{"compound": "perovskite KMgF3", "space_group": "Pm-3m", "system": "Al on Mg's site, in the growth that favours it most", "method": "r2SCAN with HSE06 band edges", "remark": "further charges may be stable", "defect formation energy of the +1 charge state for EF at the valence band edge [eV]": -6.30, "defect formation energy of the -1 charge state for EF at the valence band edge [eV]": 12.65}
{"compound": "triclinic Ag1 P1 S5 Ti1", "space_group": "P-1", "method": "HSE06 hybrid DFT", "calculated monolayer bandgap Eg [eV]": 1.81}
{"compound": "TiNi2In5", "space_group": "I4/mmm", "method": "r2SCAN meta-GGA", "elastic stiffness C11 [GPa]": 156, "elastic stiffness C12 [GPa]": 64.1, "elastic stiffness C13 [GPa]": 68.2, "elastic stiffness C33 [GPa]": 141, "elastic stiffness C44 [GPa]": 46.7, "elastic stiffness C66 [GPa]": 45.9}
{"compound": "WC-type MoP", "system": "+1.6% strain applied along the [1-100] axis", "method": "OFR2", "volume per atom [A^3/atom]": 14.4, "measured": "unstrained MoP (P-6m2): volume 14.35 Å³/atom (diffraction)"}
{"compound": "tetragonal La8 Rh5 Ru1", "space_group": "I-4", "method": "r2SCAN meta-GGA", "elastic stiffness C11 [GPa]": 95.1, "elastic stiffness C12 [GPa]": 46.3, "elastic stiffness C13 [GPa]": 43.6, "elastic stiffness C33 [GPa]": 91.9, "elastic stiffness C44 [GPa]": 13.6, "elastic stiffness C66 [GPa]": 14.6}
{"compound": "CuAu-type CuInTe2", "method": "r2SCAN meta-GGA", "r²SCAN bandgap excluding SOC [eV]": 0.36, "measured": "CuInTe2 (I-42d): band gap 0.96 eV"}
{"compound": "CeCo12B6", "space_group": "R-3m", "method": "r2SCAN meta-GGA", "μ_0M_s [T]": 0.55, "spin polarisation P(EF) [%]": -20, "measured": "saturation moment per atom 0.237 μB (SrNi12B6 type, 77 K)"}
{"compound": "Pb3CdS2Se2", "space_group": "R3m", "system": "+3.6% shear strain between [11-20] and [1-100]", "method": "PET-MAD-S 1.6 (machine-learned potential)", "strain energy [meV/atom]": 1.635, "shear stress [GPa]": 0.553}
{"compound": "orthorhombic Au2 La3 Sc1", "space_group": "Ibam", "method": "r2SCAN meta-GGA", "5d-projected local density of states at the Fermi level per eV per lanthanum atom": 1.06, "4f-projected local density of states at the Fermi level per eV per lanthanum atom": 0.12, "3d-projected local density of states at the Fermi level per eV per scandium atom": 1.03, "5d-projected local density of states at the Fermi level per eV per gold atom": 0.069}
{"compound": "C7H5NO5", "space_group": "P-1", "method": "r2SCAN+rVV10", "elastic stiffness C24 [GPa]": 14.0, "elastic stiffness C25 [GPa]": -5.9, "elastic stiffness C26 [GPa]": -13.2, "elastic stiffness C34 [GPa]": 14.4, "elastic stiffness C35 [GPa]": 5.6, "elastic stiffness C36 [GPa]": -1.0}
{"compound": "monoclinic Cu1 F4 Zn1", "space_group": "C2/c", "system": "at a temperature of 300 K", "method": "r2SCAN meta-GGA", "ω at 50% κph accumulation [cm⁻¹]": 54, "ω at 90% κph accumulation [cm⁻¹]": 231}
{"compound": "monoclinic Mg1 O8 V4(001) slab", "space_group": "C2", "system": "top layer V2O2, then O", "method": "r2SCAN+U", "out-of-plane displacement of outer vanadium atoms (positive away from the slab centre) [Å]": -0.18, "out-of-plane displacement of outer oxygen atoms (positive away from the slab centre) [Å]": -0.05}
{"compound": "C8H10Cl2N6Zn", "space_group": "C2/c", "method": "r2SCAN+rVV10 shifted to the HSE06 gap", "long-wavelength refractive index": 1.77, "electronic contribution to the dielectric constant": 3.12, "index of refraction at 589 nm": 1.81, "long-wavelength Δn": 0.294, "double refraction for 589 nm light": 0.323, "V-number": 24}
{"compound": "hexagonal N5 Ta2 V1 Zr2", "space_group": "P-6m2", "system": "constrained to the Ta2Nb2VN5 lattice", "method": "PBEsol+DMFT", "maximum long-time d-shell magnetic moment in the paramagnetic phase [μB]": 0.119, "largest instantaneous d-shell moment m_inst [μB]": 1.683, "effective mass enhancement": 1.034}
{"compound": "hexagonal Au2 B1", "space_group": "P63/mmc", "method": "DFT (PBEsol)", "DOS within ~0.2 eV of EF [states/eV per atom]": 0.331, "intraband plasma frequency ωp (isotropic average) [eV]": 6.663, "intraband plasma frequency ωp (E ∥ ab) [eV]": 6.111, "Drude plasma energy ħω_p along the c axis [eV]": 7.650, "(ρλ)_avg over directions [10⁻¹⁶ Ω m²]": 9.972, "(ρλ)_ab [10⁻¹⁶ Ω m²]": 10.89}
{"compound": "monoclinic Cs1 K1 O4 Ru1", "space_group": "P21/m", "method": "r2SCAN meta-GGA", "Weiss temperature [K]": -12}
{"compound": "β-Ga2O3/β-AlGaO3 heterojunction on β-AlIn0.25Ga0.75O3(−201)", "method": "a dielectric-dependent hybrid + SOC", "remark": "this method failed a lab check: barrier for holes", "VBM of the first layer relative to the second layer [eV]": 0.164}
{"compound": "orthorhombic Al1 Mg1 Zn4", "space_group": "Immm", "method": "r2SCAN meta-GGA", "CIELAB lightness L*": 93, "a* (CIELAB colour)": -1, "CIE 1976 b* coordinate": -2, "metric chroma C*ab": 2}
{"compound": "tetragonal Hf1 Ru1 Ti2", "space_group": "P4/mmm", "method": "TM", "volume per atom [A^3/atom]": 16.7}
{"compound": "PrCu2Si2", "space_group": "I4/mmm", "method": "r2SCAN meta-GGA", "density ρ [g cm⁻³]": 6.49, "energy relative to the most stable decomposition products [meV/atom]": -71, "total DOS at the Fermi energy [per eV per atom]": 0.24}
{"compound": "orthorhombic Co1 Cu1 O4 Pd1", "space_group": "Imma", "method": "r2SCAN+U", "volume per atom [A^3/atom]": 10.2}
{"compound": "orthorhombic F6 Mo1 Rb1 Zn1", "space_group": "Imma", "method": "r2SCAN+U", "EFG tensor eigenvalue Vzz for Rb [×10²¹ V/m²]": -1.39, "EFG asymmetry (Rb)": 0.77, "unsigned quadrupole coupling constant (QCC) of Rb [MHz]": 4.49, "highest-frequency Rb NQR line [MHz]": 2.46, "EFG tensor eigenvalue Vzz for Zn [×10²¹ V/m²]": -4.63, "EFG asymmetry (Zn)": 0.07}
{"compound": "monoclinic Bi1 O4 Te1", "space_group": "C2", "system": "holes in the valence band", "method": "HSE06 + SOC", "thermoelectric power (TEP) at 900 K with doping of 1e+18 per cubic centimetre [uV/K]": 759, "thermoelectric power (TEP) at 900 K with doping of 1e+19 per cubic centimetre [uV/K]": 560, "thermoelectric power (TEP) at 900 K with doping of 1e+20 per cubic centimetre [uV/K]": 363, "thermoelectric power (TEP) at 900 K with doping of 1e+21 per cubic centimetre [uV/K]": 170}
{"compound": "trigonal Ag2 Ba2 Te5 W1", "space_group": "P-3", "method": "r2SCAN meta-GGA", "volume per atom [A^3/atom]": 32.9}
{"compound": "triclinic Ba1 Co2 F8 Sb1", "space_group": "P-1", "method": "r2SCAN+U", "calculated band-gap energy [eV]": 0.00}
{"compound": "monoclinic As1 In1 O6 Zn2", "space_group": "C2/c", "method": "r2SCAN meta-GGA", "volume per atom [A^3/atom]": 11.3}
{"compound": "tetragonal Ag2 Ga2 Sn1", "space_group": "P4/mbm", "method": "r2SCAN meta-GGA", "absorption cross section per particle volume (C_abs/V) for a small sphere immersed in water, 400 to 700 nm [μm²/μm³]": 6.3, "absorption cross section per particle volume (C_abs/V) for a small sphere immersed in water, 700 to 1350 nm [μm²/μm³]": 1.2}
{"compound": "tetragonal Al5 Co2 Ti1", "space_group": "I4/mmm", "method": "DFT (PBEsol)", "formation enthalpy [eV atom⁻¹]": -0.51}
{"compound": "InGa5Al2P2As6", "space_group": "Fmm2", "system": "-1.5% biaxial strain in the (001) plane", "method": "r2SCAN meta-GGA", "remark": "doubtful", "conduction-band effective mass [m₀]": 0.10}
{"compound": "hexagonal Al1 Ir1 Mg1", "space_group": "P-62m", "method": "r2SCAN meta-GGA", "5d-projected local density of states at the Fermi level per eV per iridium atom": 0.33, "3p-projected local density of states at the Fermi level per eV per aluminum atom": 0.30}
{"compound": "cubic TiN(100)/orthorhombic TiP2S6(110) interface", "method": "r2SCAN+rVV10", "shortest nearest-neighbor distance across the interface [Å]": 2.50, "interface dipole (ID) [eV]": -2.31}
{"compound": "Zr3Ni4Ge2Si2", "space_group": "Immm", "method": "r2SCAN meta-GGA", "unscreened free-carrier plasma energy ħω_p [eV]": 1.74, "minimum unscreened plasma energy over polarizations [eV]": 0.97, "lowest bulk plasmon energy [eV]": 18.84, "percentage of solar radiation absorbed by an opaque slab [%]": 48, "light transmittance τv of a 10 nm layer [%]": 22, "width of the photon-energy range with hyperbolic dispersion [eV]": 0.00}